DFT results

At the SOGGA11-X level, cubic YbNaCs2Cl6 (space group Fm-3m) (+2.4% equibiaxial strain in (001), other strain components zero) (remark: 4f levels left out) shows a calculated band gap E_g of 8.1 eV. In the lab, YbNaCs2Cl6 (Fm-3m) shows an optical gap of 4.12 eV (nanostructure, UV-vis absorption). According to rev-vdW-DF2, tetragonal AgW4 (space group I4/mmm) has a calculated band gap E_g of 0.0 eV. According to r2SCAN+rVV10, monoclinic Ge7F16 (space group Cc) has a calculated band gap E_g of 5.0 eV. At the HLE17 level, trigonal HfZnN2 (space group P3m1) (5 GPa) shows a calculated band gap E_g of 2.6 eV. At the HSE06 hybrid DFT level, triclinic TlSbSeS (space group P-1) shows a calculated band gap E_g of 1.2 eV. According to r2SCAN meta-GGA, hexagonal Fe2Si (space group P-62m) has a calculated band gap E_g of 0.0 eV. According to r2SCAN meta-GGA, CePuIr2P2 (space group P-3m1) has a calculated band gap E_g of 0.0 eV. According to HSE06 hybrid DFT, a randomly mixed alloy of HgMgS (Hg fraction 0.109) (space group F-43m) has a calculated band gap E_g of 3.5 eV. At the HSEsol+SOC level, rhombohedral HgPbNa2Cl6 (space group R3) (+0.75% [1-100] uniaxial strain) shows a calculated band gap E_g of 3.1 eV. According to r2SCAN meta-GGA, monoclinic PdRu2La6 (space group C2/m) has a calculated band gap E_g of 0.0 eV. According to HSE06 hybrid DFT, inverse perovskite Sr3SbN has a calculated band gap E_g of 0.9 eV. Measurements on it find a band gap of 1.15 eV (powder, diffuse reflectance). According to DD-RSH-CAM with spin-orbit coupling, orthorhombic ordered In0.5Al0.5N (space group Pna21) has a calculated band gap E_g of 3.2 eV. Measurements on In0.5Al0.5N (alloy, wurtzite, P63mc) find an optical gap of 2.56 eV (film, sputtered on sapphire, degenerate n-type 10^20-10^21 cm-3, Burstein-Moss shifted). At the HSE06 hybrid DFT level, tetragonal IrZnSbO6 (space group P42nm) shows a calculated band gap E_g of 1.8 eV. According to HSE06@PBE, Cs3AuGe4 (space group Pmmn) (-0.5% uniaxial strain along [010]) has a calculated band gap E_g of 1.3 eV. At the MS2 level, BaSO4 (space group Pnma) shows a calculated band gap E_g of 6.8 eV. According to HSE06 hybrid DFT, trigonal ordered ScIn0.5Ga0.5O3 (space group P-3m1) (-3% [0001] uniaxial strain) has a calculated band gap E_g of 3.7 eV. At the DFT (PBEsol) level, tetragonal Zn4Si (space group I-42m) (in the Au4Si lattice) shows a calculated band gap E_g of 0.0 eV. At the r2SCAN meta-GGA level, Zr2TaAl2 (space group P4/mbm) shows a calculated band gap E_g of 0.0 eV. At the r2SCAN meta-GGA level, Y2AgGa3 (space group P3m1) shows a calculated band gap E_g of 0.0 eV. According to HSE06 hybrid DFT, tetragonal In3ScF6 (space group I4/m) has a calculated band gap E_g of 2.7 eV. According to r2SCAN meta-GGA, monoclinic ZrCa2Si4O12 (space group P21/m) has a calculated band gap E_g of 5.6 eV. According to HSE06 hybrid DFT, Ti2O2(PO4) (space group C2/m) has a calculated band gap E_g of 1.9 eV. According to HSE06 hybrid DFT, triclinic RuPbF7 (space group P-1) has a calculated band gap E_g of 3.0 eV. According to HSE06 hybrid DFT, cubic PbCaRb2F6 (space group Fm-3m) has a calculated band gap E_g of 6.3 eV. At the HSEsol level, tetragonal Rh3Ta2Y (space group P4/mmm) shows a calculated band gap E_g of 0.0 eV. At the HSE06 hybrid DFT level, rock salt HfN (+0.8% [111] uniaxial strain) shows a calculated band gap E_g of 0.0 eV. In experiments on unstrained HfN (Fm-3m), the band gap is 0 eV (a metal, no gap). At the HSE06 hybrid DFT level, trigonal HfAgLiCl6 (space group P-31c) shows a calculated band gap E_g of 4.3 eV. At the HSE06 hybrid DFT level, the (010) facet of monoclinic Bi2AgSe3Cl (space group P21/m) (thickness t = 8.2 Å) shows a calculated band gap E_g of 1.5 eV. At the DSH level, 3R-MoS2 (space group R3m) shows a calculated band gap E_g of 1.5 eV. At the HSE06 hybrid DFT level, cubic CoS (space group F-43m) shows a calculated band gap E_g of 0.0 eV. At the HSE06 hybrid DFT level, monoclinic SnCa2F8 (space group C2/m) shows a calculated band gap E_g of 7.2 eV. According to HSE06 hybrid DFT, Li3AsSe4 (space group Pmn21) has a calculated band gap E_g of 2.4 eV.